Calculated properties

Q: What does a Pourbaix diagram (r2SCAN+rVV10, with tabulated energies of ions and oxides) give for Nb12Sb7Te21 (R3m) (pH: 7)?
A: The Pourbaix decomposition energy at pH 7 and 0 V is 0.58 eV per atom and the dissolved plus gaseous atom fraction on an O- and H-free basis (pH = 7, E = 0 V) is 0.00 %.